Simulation summary

Within r²SCAN+U+rVV10, K2MoBr4 (No. 123) is found to have a density of 3.47 g/cm³ and an energy above competing phases of 60 meV/atom.
Within r²SCAN+U linear response, Ac4NiMn3O12 (R-3) (transition: Curie) is found to have a mean-field Curie temperature by linear response of 699 K, a Curie-Weiss temperature by linear response of 696 K, a magnon bandwidth by linear response of 230 meV and a spin-wave stiffness by linear response of 239 meV Å².
KMgIr4ZnP2 (No. 123) was studied in r2SCAN, where its density equals 10.06 g/cm³, its cohesive energy equals 4.87 eV/atom and its states at Fermi level equals 0.38 per eV per atom.
HgAu2S2 (C2/c) was studied in r²SCAN+rVV10, where its density equals 9.13 g/cm³, its energy above competing phases equals -9 meV/atom and its cohesive energy equals 3.04 eV/atom.
Li2F (No. 164) was studied in PBEsol, where its resistivity from phonons at 300 K (in the basal plane) equals 6.141 μΩ cm and its electrons' mean free path at 300 K equals 23.01 nm.
Within r²SCAN+rVV10, PbO (No. 198) is found to have a volume of 19.0 Å³/atom. When PbO (P4/nmm) is measured, the volume is 19.65 Å³/atom (30 K, diffraction).
Within r2SCAN, MnBr2 (No. 164) is found to have an energy of formation of -1.24 eV/atom. In experiments on it, the formation enthalpy is -379 kJ/mol (trigonal, 298 K).
TlBr2F (No. 12) was studied in r²SCAN+rVV10, where its energy of formation equals -1.03 eV/atom.
Within r2SCAN, Gd4Cd2As5 (No. 164) is found to have a shear modulus of 42 GPa and a Young's modulus of 106 GPa.
Within PBEsol, ScPd5Be2 (No. 139) is found to have an energy of formation of -0.76 eV/atom.
Within PBEsol, monoclinic Ga2O3 is found to have a shortest distance between two atoms of 1.839 Å.
CdZnBe2Te4 (No. 121) was studied in r²SCAN+rVV10, where its energy of formation equals -0.45 eV/atom.